Calculated properties

Formula, Space group, System, Functional, Remark, Result, lab value
CmOAt, P4/nmm, -, r2SCAN+rVV10, -, mean electron mass 2.30 m_e, -
Y4Sn2Sb, I-42d, -, r2SCAN, -, mean Bader basin volume (Y) 18.2 Å³; mean Bader basin volume (Sn) 42.3 Å³; mean Bader basin volume (Sb) 41.7 Å³, -
LaFeSi, P4/nmm, "(100) biaxial strain, ε = +1.5%", r2SCAN+SOC, -, volume 21 Å³/atom, -
MgRh2Te, P4/mmm, -, r2SCAN, -, elastic constant (C11) 202 GPa; elastic constant (C12) 107 GPa; elastic constant (C13) 125 GPa; elastic constant (C33) 198 GPa; elastic constant (C44) 48.3 GPa; elastic constant (C66) 88.9 GPa, -
PdInSn3, C2/m, -, r2SCAN, -, resistivity times mean free path along worst axis 30.1 ×10⁻¹⁶ Ω m², -
TiNbCu4Al2, P4/mmm, -, SCAN+rVV10, -, density of states within about 0.4 eV of the Fermi level 0.495 states/eV per atom; spin polarisation near the Fermi level 3.99 %; largest spin moment on one atom 0.696 μB, -
Cu2Ga2SeS3, C2, "Ga vacancy, in the growth that favours it most", r2SCAN with HSE06 band edges, further charges may be stable, formation energy with Fermi level at valence band top (charge +1) 3.15 eV; formation energy with Fermi level at valence band top (charge 0) 3.09 eV; formation energy with Fermi level at valence band top (charge -1) 3.34 eV; formation energy with Fermi level at valence band top (charge -2) 3.79 eV; formation energy with Fermi level at valence band top (charge -3) 4.65 eV, -
AgCuHgGeS4, I-4, -, r2SCAN, -, density 5.551 g/cm³; mean distance to the nearest neighbour 2.332 Å; lattice constant a 5.633 Å; lattice constant c 10.80 Å; mean distance from the Ge site to its 4 nearest neighbours 2.249 Å, -
RbCrCl3, P-1, -, r2SCAN+U+rVV10 and HSE06, -, static permittivity 7, -
Sr2NCl, R-3m, -, r2SCAN, -, volume 23 Å³/atom, volume 22.81 Å³/atom (diffraction)
Cd3PtO2(BO3)2, C2/m, -, r2SCAN shifted to the HSE06 gap, -, refractive index at 589 nm (at 29° from a) 2.04; refractive index at 589 nm (at 29° from c) 2.13; refractive index at 589 nm (along b) 2.15, -
alpha-PtO2, P-3m1, -, LDA+U, doubtful: it relaxed to a cell whose proportions differ from the given one's by over 8%, lowest optical phonon at the zone centre (negative if imaginary) 523.0 cm⁻¹, -